tetragonal La₄NS₃ (I4/mmm) | r²SCAN | CIE L*: 40 | CIELAB red-green coordinate a*: 27 | b* (CIELAB color): -14 | C* (CIELAB color): 30
trigonal AlGeP (P3m1), (11-20) surface plane, 9.8 Å film | TM | surface IP: 5.08 eV
2H-SiC (P63mc), +1.5% biaxial strain in the (11-20) plane | GGA-PBEsol (remark: without LO-TO splitting) | highest-frequency Γ mode without LO–TO splitting: 796 1/cm [lab value: unstrained SiC (3-layer polytype, F-43m): highest zone-centre phonon 795 cm⁻¹ (Raman)]
monoclinic AmV(PO₄)₂ (C2/m) | r2SCAN+U shifted to the HSE06 gap | long-wavelength refractive index: 1.80 | high-frequency relative permittivity: 3.23 | refractive index n (λ = 589 nm): 1.84 | long-wavelength refractive-index anisotropy: 0.065 | 589 nm birefringence: 0.074 | energy at which direct absorption first reaches 1 per micrometre: 2.69 eV
monoclinic Co₃TeO₈ (P2/c) | r2SCAN+U+rVV10 | hull distance: 141 meV per atom | ρ_calc: 5.67 g/cm^3 | formation energy per atom including spin-orbit coupling: -0.994 eV atom⁻¹
Cs3SbS4·H2O (P21/c) | r2SCAN+rVV10 | Pugh's ratio B/G: 2.02 | speed of longitudinal sound waves: 2.79 km/s | transverse sound velocity: 1.52 km/s | Debye sound velocity v_D: 1.70 km/s | Debye temperature: 167 K | amorphous limit of the lattice thermal conductivity: 0.35 W m⁻¹ K⁻¹
CoPSe (P21/c) | r²SCAN | electron density-of-states effective mass: 2.2 m_0 | N_C (300 K): 8e+19 cm^-3 | energy separation to the next conduction band: 0.00 eV | hole effective mass: 0.39 m_0 | DOS effective mass m*_DOS (holes): 0.67 m_0 | N_v at 300 K: 1.4e+19 cm^-3
trigonal GaMo₃Se₃ (P-3) | r²SCAN | ρ_calc: 6.53 g/cm^3 | E_compound − E_competing phases: 114 meV per atom | E_coh per atom: 4.35 eV atom⁻¹ | density of states at the Fermi level: 0.01 per eV per atom